crystal & symmetry & system & theory & remark & result & lab value \\
\hline
Ruddlesden-Popper Sr2SnO4 & I4/mmm & Sr 3d5/2 core level & HSE06 & - & binding energy from the valence band top 129.85 eV & - \\
cubic ordered Ga0.75Al0.25Sb & P-43m & - & r2SCAN & - & Frohlich coupling (hole) 0.067; Frohlich coupling (electron) 0.046 & - \\
monoclinic Tm2O3 & C2/m & - & r2SCAN & - & shear modulus 79.0 GPa; Young's modulus 205 GPa; Poisson ratio 0.30; density 9.93 g/cm³; hydrostatic bulk modulus 170 GPa; universal anisotropy index 0.81 & bulk modulus 169 GPa (powder, pressure-volume equation of state); Tm2O3 (Ia-3): shear modulus 69.4 GPa (on a polycrystal), Young's modulus 185 GPa (polycrystal, compiled measured moduli), Poisson's ratio 0.292 (293 K); Tm2O3 (cubic, Ia-3): density 8.77 g/cm³ \\
MgGaBO4 & Cmcm & - & r2SCAN shifted to the HSE06 gap & - & refractive index at 589 nm (along a) 1.72; refractive index at 589 nm (along b) 1.79; refractive index at 589 nm (along c) 1.81 & - \\
orthorhombic Li2Y2Ge3 & Cmcm & - & r2SCAN & - & unscreened plasma energy of free electrons 2.27 eV; least unscreened plasma energy over polarisations 1.46 eV; lowest plasmon 15.11 eV; sunlight absorbed by an opaque piece 52 %; daylight through a 10 nm film 23 %; width of hyperbolic range 0.00 eV & - \\
rhombohedral V2IrC & R-3m & - & r2SCAN & - & field gradient Vzz (V) -0.04 ×10²¹ V/m²; field gradient's asymmetry (V) 0.00; field gradient Vzz (C) 0.10 ×10²¹ V/m²; field gradient's asymmetry (C) 0.00 & - \\
rhombohedral Rh2AuSi4 & R-3m & - & r2SCAN & - & mean Bader charge (Rh) -1.25 e; mean Bader charge (Au) -0.58 e; mean Bader charge (Si) 0.77 e & - \\
BaAg2GeSeS3 & P1 & - & r2SCAN+rVV10 and r2SCAN & signs depend on the cell's orientation & piezoelectric stress coefficient (e11) -0.20 C/m²; piezoelectric stress coefficient (e12) 0.01 C/m²; piezoelectric stress coefficient (e13) -0.08 C/m²; piezoelectric stress coefficient (e14) -0.03 C/m²; piezoelectric stress coefficient (e15) 0.00 C/m²; piezoelectric stress coefficient (e16) 0.01 C/m² & - \\
monoclinic HPO3 & P21/c & - & HSE06 & - & calculated band gap 7.45 eV & - \\
LaMgCu2Zn & I-4m2 & - & r2SCAN & - & bulk modulus 69 GPa & - \\
orthorhombic BaCuMgTe3 & Cmcm & - & r2SCAN+rVV10 & - & colour CIELAB (L*) 50; colour CIELAB (a*) -4; colour CIELAB (b*) -12; colour CIELAB (C*) 13 & - \\
monoclinic La4B4Br5 & C2/m & - & r2SCAN+rVV10 & - & permittivity at 633 nm (ε1) 7.9; permittivity at 633 nm (ε2) 3.0 & - \\
AlN(11-20) surface & - & AlN-terminated, with AlN beneath, from the bulk band edges & r2SCAN & - & surface electron affinity 1.28 eV & AlN (P63mc): surface electron affinity 1.9 eV \\
tetragonal EuRuB & P4/nmm & - & r2SCAN+rVV10 & - & states at the Fermi level 0.65 per eV per atom & - \\
monoclinic InGaZnO4 & P2/m & zinc divacancy (V_Zn–V_Zn), ordered alloy & r2SCAN & v_Zn–v_Zn(0) can rearrange into a lower defect; v_Zn–v_Zn can rearrange into a lower defect & transition level above valence band (0/-1) 0.64 eV & - \\
trigonal SrMg2N2 & P-3m1 & Li substitutional on Sr (Li_Sr) & DD-RSH-CAM & further charges may be stable & transition level above valence band (0/-1) 0.69 eV; transition level below conduction band (0/-1) 2.64 eV & - \\
monoclinic K3Pu2TiS6 & C2/m & - & r2SCAN & - & nearest neighbours (Ti–S) 2.58 Å; nearest neighbours (Pu–S) 2.79 Å; nearest neighbours (K–S) 3.14 Å & - \\
cubic PbSe (110) on a cubic LaAlO3 (110) substrate & - & - & r2SCAN+rVV10 with HSE06 band edges & - & valence offset (film less substrate) 2.58 eV & - \\
orthorhombic Sn2ZnO3 & Pmn21 & nanosheet, layer count 2 & rVV10 & - & cleavage energy 0.40 J/m2 & - \\
tetragonal BaMgCu5P2 & P4/mmm & in the BaMgNi5P2 lattice & PBEsol & doubtful & density of states within about 0.2 eV of the Fermi level 0.256 states/eV per atom & - \\
tetragonal CaRh2As2 & I4/mmm & - & r2SCAN & - & volume 18.0 Å³/atom & - \\
tetragonal Mg2AgAlS4(100) surface & I-42m & 14.2 Å slab & PBEsol & - & surface electron affinity 4.73 eV & - \\
ZrTiPt & P4/nmm & - & SCAN & - & density of states within about 0.2 eV of the Fermi level 0.568 states/eV per atom & - \\
hexagonal LaIr3Rh2 & P6/mmm & - & PBEsol & - & elastic constant C33 440.4 GPa; elastic constant C44 99.15 GPa; Drude plasma energy (mean over directions) 5.147 eV; Drude plasma energy (in the basal plane) 4.915 eV; Drude plasma energy (along c) 5.581 eV; resistivity times mean free path, ρλ (mean over directions) 7.841 10⁻¹⁶ Ω m² & - \\
orthorhombic Sr3In4Bi4 & Immm & - & r2SCAN+rVV10 & - & wavelength (dip in reflectance) 700 nm; reflectance (dip in reflectance) 51 % & - \\
pyrochlore Gd2Ti2O7 (100) on a trigonal CdAs2O6 (10-10) substrate & - & - & r2SCAN+rVV10 with HSE06 band edges & 4f levels left out & valence offset (film less substrate) -0.337 eV; conduction offset (film less substrate) -0.0668 eV & - \\
monoclinic Pd8AlSe2 & C2/m & - & r2SCAN & - & interband ε2 (0.5 eV) 63; interband ε2 (0.75 eV) 43; interband ε2 (1 eV) 38; interband ε2 (1.25 eV) 35; interband ε2 (1.5 eV) 26; interband ε2 (2 eV) 18 & - \\
orthorhombic BiNbO4 & - & - & Boltzmann equation in r2SCAN & - & share of the lattice thermal conductivity that is tunnelling between modes at 300 K by the Boltzmann equation in r2SCAN 20.04 %; ratio of the best direction's lattice thermal conductivity to the worst's at 300 K by the Boltzmann equation in r2SCAN 1.46; lattice thermal conductivity in its worst direction at 300 K by the Boltzmann equation in r2SCAN 2.11 W/(m K); mean width of the phonons, as a share of their frequency, at 300 K by the Boltzmann equation in r2SCAN 3.19 %; mean lattice thermal conductivity in r2SCAN at 300 K 2.6 W/(m K) & - \\
SrFeSn3 & I4mm & - & PET-OMat-S (machine-learned potential) & - & formation energy -0.25 eV/atom & - \\
CuS2 & Pnnm & (101) surface, ending in S over Cu & r2SCAN & - & tensile surface stress averaged over directions 2.2 N/m & - \\
GeO2 & Ima2 & - & r2SCAN & - & elastic constant (C44) 10.4 GPa; elastic constant (C55) 13.5 GPa; elastic constant (C66) 27.2 GPa & - \\
orthorhombic Sr2Sn (001) on a tetragonal AgAlS2 (110) substrate & - & - & r2SCAN+rVV10 with HSE06 band edges & - & valence offset (film less substrate) 2.68 eV; conduction offset (film less substrate) 0.01 eV & - \\